Computed values

NaLaP2O7 (Pnma) / r²SCAN shifted to the HSE06 gap / static refractive index n(0) 1.63 / ε_inf 2.65 / refractive index n (λ = 589 nm) 1.64 / long-wavelength Δn 0.016 / optical anisotropy Δn (589 nm) 0.018 / constringence 74
HfAgZn2 intermetallic (Fm-3m) / PBEsol / volume 16 Å³/atom
ScHfPt4Ga2 intermetallic (P-6m2) / r2SCAN / modulus of rigidity (G) 61.1 GPa / elastic modulus (E) 165 GPa / Poisson's ratio ν 0.35 / D_calc 13.9 g/cm^3 / bulk modulus B 180 GPa / elastic anisotropy (universal index) 0.16
SnZnCrSe4 (Imma), Ge substituting for Sn, 1 in 4 / PBEsol+DMFT / largest screened d-shell local moment in the paramagnetic phase 3.474 μ_B / largest instantaneous d-shell magnetic moment 3.668 μ_B
ordered Cu2MgHf0.5Ti0.5O4 (C2) / r2SCAN / volume 12 Å³/atom
GaN–Zr0.7Nb0.3O2.15 interface / r²SCAN with hybrid band edges (remark: a learned potential made the glass; this method failed a lab check: barrier for electrons) / electron barrier height 0.844 eV
Nb5GaSn2 intermetallic (I4/mcm) / r2SCAN / volume 18 Å³/atom; vs expt.: volume = 18.13 Å³/atom (diffraction)
Cl4 Rb2 Se1 (I4/mmm) / r²SCAN+rVV10 / density of states effective mass for electrons 3.8 m_e / electron effective density of states (Nc) at 300 K 1.9e+20 per cm³ / gap to the next-higher conduction band 0.59 eV / hole effective mass 12 m_e / effective hole mass for density of states calculations 17 m_e / N_v at 300 K 1.7e+21 per cm³
InMoO3 (R32) / r²SCAN+U / heat of formation -1.9 eV atom⁻¹
K2NiPuO6 (I4/mmm) / r²SCAN+U / heat of formation -1.9 eV atom⁻¹
AcNpN3 (actinium neptunium nitride) (R-3c), neutral actinium vacancy, Ac-rich / r2SCAN / E_f (unrelaxed) 10.40 eV / change in net magnetic moment 1 μ_B
YTaRh2 intermetallic (P4/mmm) / r2SCAN / L* (CIELAB colour) 75 / color coordinate a* 0.00 / b* 2 / C* value in CIELAB color space 2
P2 S8 Zn3 (P-4n2), zinc antisite on the sulfur site / HSE06 / transition level ε(+2/0) measured from the VBM 2.30 eV / transition level ε(+2/0) measured down from the CBM 1.15 eV / transition level ε(0/-1) measured from the VBM 2.81 eV / transition level ε(0/-1) measured down from the CBM 0.65 eV
ordered TiFeRhIn0.5Al0.5 (P-4m2) / r2SCAN / average interband contribution to Im(ε) in the 800–2500 nm range 36
Sc3Cu2Si4 (C2/m) / r2SCAN / volume 16 Å³/atom
Ru6Cd5P (Immm), at 5 GPa / PBEsol+DMFT / largest screened d-shell local moment in the paramagnetic phase 0.434 μ_B / largest instantaneous d-shell magnetic moment 1.565 μ_B / ratio of the quasiparticle effective mass to the band mass 1.383